Calculated properties

Within r2SCAN+rVV10, orthorhombic Fr<sub>2</sub>Mg<sub>3</sub>S<sub>4</sub> (Ibam, No. 72) is found to have a calculated minimum direct band gap of 3.81 eV, a calculated band gap with SOC of 3.77 eV and a calculated E<sub>g</sub>^dir (with SOC) of 3.77 eV. Within r2SCAN, rhombohedral TlYBi<sub>2</sub>O<sub>6</sub> (R3, No. 146) is found to have a calculated minimum direct band gap of 2.99 eV and a calculated band gap with SOC of 2.70 eV. Within HSE06, rhombohedral TlSrTeI (R3m, No. 160) is found to have a calculated minimum direct band gap of 2.95 eV, a calculated band gap with SOC of 2.61 eV and a calculated E<sub>g</sub>^dir (with SOC) of 2.63 eV. Na3Cr2VO6 (C2/m) was studied in HSE06, where its calculated minimum direct band gap equals 2.82 eV. Within PBE, Ba3Ho2P4S16 (Pbcn) (remark: 4f levels left out) is found to have a calculated minimum direct band gap of 2.38 eV. Within HSE06, tetragonal Cs<sub>2</sub>SnI<sub>2</sub>Br<sub>4</sub> (I4/mmm, No. 139) is found to have a calculated minimum direct band gap of 1.55 eV, a calculated band gap with SOC of 1.35 eV and a calculated E<sub>g</sub>^dir (with SOC) of 1.35 eV. When Cs2SnI2Br4 (alloy, Fm-3m) is measured, the band gap is 1.63 eV (film, from diffuse reflectance spectra) and the optical gap is 1.63 eV (film, UV-vis-NIR absorption edge). Within r2SCAN, cubic BiCuF<sub>6</sub> (Fm-3m, No. 225) is found to have a calculated minimum direct band gap of 0.61 eV and a calculated band gap with SOC of 0.52 eV. Within HSE06, monoclinic C<sub>6</sub>H<sub>4</sub>O<sub>2</sub>NI (P2<sub>1</sub>, No. 4) is found to have a calculated minimum direct band gap of 3.14 eV, a calculated band gap with SOC of 2.99 eV and a calculated E<sub>g</sub>^dir (with SOC) of 3.00 eV. monoclinic Zn(NH<sub>3</sub>)<sub>2</sub>(NH<sub>2</sub>)Br (P2<sub>1</sub>/c, No. 14) was studied in HSE06, where its calculated minimum direct band gap equals 5.16 eV and its calculated band gap with SOC equals 5.13 eV. Within HSE06, triclinic AgPd(IO<sub>3</sub>)<sub>3</sub> (P-1, No. 2) is found to have a calculated minimum direct band gap of 3.37 eV, a calculated band gap with SOC of 3.26 eV and a calculated E<sub>g</sub>^dir (with SOC) of 3.31 eV. orthorhombic Rb(H<sub>2</sub>Se)(SeH) (Cmc2<sub>1</sub>, No. 36) was studied in HSE06, where its calculated minimum direct band gap equals 4.09 eV and its calculated band gap with SOC equals 3.98 eV. Within HSE06, monoclinic Li<sub>2</sub>FeV(PO<sub>4</sub>)<sub>2</sub> (P2<sub>1</sub>/m, No. 11) is found to have a calculated minimum direct band gap of 3.50 eV. omeiite (OsAs<sub>2</sub>) (at the r2SCAN geometry) was studied in QSGW, where its calculated minimum direct band gap equals 1.41 eV. Within HSE06, cuspidine-type Nd<sub>4</sub>Ga<sub>2</sub>O<sub>9</sub> (remark: 4f levels left out) is found to have a calculated minimum direct band gap of 5.18 eV. Ag3MoO3F3 (R3) was studied in HSE06, where its calculated minimum direct band gap equals 3.64 eV and its calculated band gap with SOC equals 3.24 eV. CsKTlBi (F-43m) was studied in HSE06, where its calculated minimum direct band gap equals 1.12 eV and its calculated band gap with SOC equals 0.00 eV. Within HSE06, ilmenite-type CuVO<sub>3</sub> (R-3, No. 148) is found to have a calculated minimum direct band gap of 1.48 eV. Within HSEsol, Cs2YSb4O12F (R-3) is found to have a calculated minimum direct band gap of 4.31 eV, a ρ of 5.19 g cm⁻³ and a decomposition energy ΔE<sub>d</sub> (compound minus competing phases) of 45 meV per atom. Within HSE06, ScTiSbO6 (P-31c) is found to have a calculated minimum direct band gap of 4.58 eV, a calculated band gap with SOC of 4.44 eV and a calculated E<sub>g</sub>^dir (with SOC) of 4.58 eV. Within HSE06, monoclinic SrAs<sub>2</sub>O<sub>4</sub> (C2/m, No. 12) is found to have a calculated minimum direct band gap of 5.01 eV and a calculated band gap with SOC of 4.94 eV. Within HSE06, rhombohedral Cs<sub>3</sub>Tl<sub>3</sub>CaCl<sub>8</sub> (R-3m, No. 166) is found to have a calculated minimum direct band gap of 4.89 eV, a calculated band gap with SOC of 4.53 eV and a calculated E<sub>g</sub>^dir (with SOC) of 4.71 eV. triclinic C<sub>14</sub>H<sub>14</sub>BrF<sub>3</sub>O<sub>2</sub> (P-1, No. 2) was studied in HSE06, where its calculated minimum direct band gap equals 4.82 eV and its calculated band gap with SOC equals 4.78 eV. CsBrF2 (R-3m) was studied in HSE06, where its calculated minimum direct band gap equals 5.01 eV, its calculated band gap with SOC equals 4.77 eV and its calculated E<sub>g</sub>^dir (with SOC) equals 4.86 eV. Within HSE06, orthorhombic Cs<sub>8</sub>Sb<sub>2</sub>Se (Immm, No. 71) is found to have a calculated minimum direct band gap of 1.33 eV, a calculated band gap with SOC of 1.02 eV and a calculated E<sub>g</sub>^dir (with SOC) of 1.24 eV.